First-principles data

Experiment gives GeIn2Na2S6 (Cc) a = 12.165, b = 7.821, c = 12.236 Å (single crystal, 293 K, single-crystal X-ray diffraction, on the paper's own axes). At the DFT (PBE) level, GeIn2Na2S6 (Cc) shows a unit-cell edge length a of 12.282 Å, a unit cell dimension b of 8.050 Å and a unit cell dimension c of 12.547 Å. According to r2SCAN meta-GGA, Ir3Pt4RhSc4Zn4 (P-43m) has a unit-cell edge length a of 6.261 Å, a ρ of 12.87 g/cm^3 and an average nearest-neighbor distance of 2.706 Å. In the lab, Ba2NiO6W (Fm-3m) shows a = 8.06 Å (powder, diffraction). At the revPBE+D3 level, double perovskite Ba2NiO6W shows a unit-cell edge length a of 8.082 Å. According to HSE06 hybrid DFT, F4HLi5 (R-3m) (+3% isotropic strain within the (0001) plane) has a unit-cell edge length a of 2.918 Å, a unit cell dimension c of 34.48 Å, a ρ of 2.189 g/cm^3, an average nearest-neighbor distance of 2.037 Å, a shortest Li–X distance (X in the first shell) of 2.033 Å and a maximum distance from Li to its first-shell neighbors of 2.054 Å. At the r2SCAN meta-GGA level, Ga2Rh2Y (Cmme) shows a unit-cell edge length a of 5.996 Å, a unit cell dimension b of 5.998 Å and a unit cell dimension c of 9.863 Å. At the r2SCAN meta-GGA level, Ir2Pt (I4/mmm) shows a unit-cell edge length a of 2.734 Å, a unit cell dimension c of 11.71 Å, a ρ of 21.98 g/cm^3 and an average nearest-neighbor distance of 2.681 Å. At the r2SCAN meta-GGA level, RhB (I4/mmm) shows a unit-cell edge length a of 3.992 Å, a unit cell dimension c of 5.961 Å, a ρ of 7.950 g/cm^3, an average nearest-neighbor distance of 1.904 Å and a mean bond length at the Rh site for 4-fold coordination of 2.094 Å. At the PBE+U level, F6MnO4Zr3 (Fm-3m) shows a unit-cell edge length a of 10.86 Å.